Calculated properties

r2SCAN+rVV10 gives C26H18Br2N2Ni (space group P-1) a calculated minimum direct energy gap of 2.11 eV.
r2SCAN gives Ca3Be2(HPO4)2(PO4)2·4H2O (space group P-1) a calculated minimum direct energy gap of 6.17 eV.
HSE06 gives Rb3VTe2Se2 (space group Fmm2) a calculated minimum direct energy gap of 1.70 eV, a calculated band gap in the presence of spin-orbit coupling of 1.60 eV and a calculated Eg^dir (with SOC) of 1.60 eV.
HSE06 predicts that MgSc2ZrO6 (space group R3) has a calculated minimum direct energy gap of 6.30 eV and a calculated band gap in the presence of spin-orbit coupling of 6.24 eV.
HSE06 predicts that CoO2 (space group Pnma) has a calculated minimum direct energy gap of 1.79 eV.
r2SCAN+U+rVV10 gives CuPtCl4 (space group C2/c) a calculated minimum direct energy gap of 0.38 eV and a calculated band gap in the presence of spin-orbit coupling of 0.25 eV.
HSE06 predicts that Ag3CdFe3F14 (space group R-3m) has a calculated minimum direct energy gap of 1.72 eV.
In the lab, Zr3N4 (Pnma) shows a band gap of 1.8 eV (optical absorption). In the lab, Zr3N4 (cubic (c-Zr3N4), I-43d) shows a band gap of 1.6 eV and a density of 7.15 g/cm³. HSE06 gives Zr3N4 (space group Pnma) a calculated minimum direct energy gap of 2.02 eV, a calculated band gap in the presence of spin-orbit coupling of 2.01 eV, a density of 6.38 g/cm3 and a formation energy with respect to competing phases of -17 meV/atom.
HSE06 gives Sr2FeSbO6 (space group C2/m) a calculated minimum direct energy gap of 3.56 eV and a calculated band gap in the presence of spin-orbit coupling of 3.49 eV.
HSE06 predicts that Eu6TeO12 (space group R-3) has a calculated minimum direct energy gap of 3.21 eV.
HSE06 predicts that RbK2Tl2Cl5 (space group Immm) has a calculated minimum direct energy gap of 4.30 eV, a calculated band gap in the presence of spin-orbit coupling of 3.90 eV and a calculated Eg^dir (with SOC) of 3.90 eV.
HSE06 gives CaPbZr2O6 (space group Pmc21) a calculated minimum direct energy gap of 4.46 eV.
In the lab, Cs5P5Se12 (P-4) shows an optical gap of 2.17 eV (approximate absorption edge). PBE0 predicts that Cs5P5Se12 (space group P-4) (on the r2SCAN+rVV10 structure) has a calculated minimum direct energy gap of 3.08 eV.
HSE06 gives Ca2Bi10O17 (space group P1) a calculated minimum direct energy gap of 3.51 eV.
Measurements on Cd4MnTe5 (alloy, F-43m) find a band gap of 1.72 eV (UV-visible-NIR absorption edge). HSE06 predicts that Cd4MnTe5 (space group I-4) has a calculated minimum direct energy gap of 1.93 eV and a calculated band gap in the presence of spin-orbit coupling of 1.71 eV.
HSE06 gives Cs2LiVS4 (space group Fddd) a calculated minimum direct energy gap of 2.62 eV and a calculated band gap in the presence of spin-orbit coupling of 2.62 eV.
HSE06 predicts that MgGe4V2O12 (space group P1) has a calculated minimum direct energy gap of 3.32 eV.
HSE06 gives RbAgAu2S2 (space group C2/m) a calculated minimum direct energy gap of 2.52 eV, a calculated band gap in the presence of spin-orbit coupling of 2.09 eV and a calculated Eg^dir (with SOC) of 2.40 eV.
HSE06 predicts that LiMnGaF6 (space group P-31c) has a calculated minimum direct energy gap of 5.61 eV.
r2SCAN+U gives TlBi2MnO6 (space group P1) a calculated minimum direct energy gap of 1.34 eV and a calculated band gap in the presence of spin-orbit coupling of 1.22 eV.
HSE06 gives LiMn3CrO8 (space group R3m) a calculated minimum direct energy gap of 2.59 eV.
r2SCAN+rVV10 gives Nd7MnBr12 (space group R-3) (remark: 4f levels left out) a calculated minimum direct energy gap of 0.23 eV.
HSE06 predicts that melilite-type Er2Be2GeO7 (remark: 4f levels left out) has a calculated minimum direct energy gap of 6.31 eV.
HSE06 predicts that In3CrO6 (space group R-3) has a calculated minimum direct energy gap of 3.06 eV.
r2SCAN gives K3CoH6 (space group Pnma) a calculated minimum direct energy gap of 2.46 eV.
HSE06 predicts that KPrP4O12 (space group P21) (remark: 4f levels left out) has a calculated minimum direct energy gap of 7.40 eV.
HSE06 predicts that NaLuO2 (space group R-3m) has a calculated minimum direct energy gap of 5.59 eV.
HSE06 gives Mg4CdS5 (space group C2/m) a calculated minimum direct energy gap of 3.21 eV and a calculated band gap in the presence of spin-orbit coupling of 3.02 eV.
HSE06 with spin-orbit coupling gives spinel Ge3N4 (on the r2SCAN structure) a calculated minimum direct energy gap of 3.47 eV.
r2SCAN+U+rVV10 gives CsTlFe2I8 (space group P-3) a calculated minimum direct energy gap of 1.39 eV and a calculated band gap in the presence of spin-orbit coupling of 1.25 eV.
HSE06 predicts that GdS2Br2 (space group P-1) has a calculated minimum direct energy gap of 2.47 eV.
HSE06 predicts that Mg4VO5 (space group P-3m1) has a calculated minimum direct energy gap of 3.38 eV.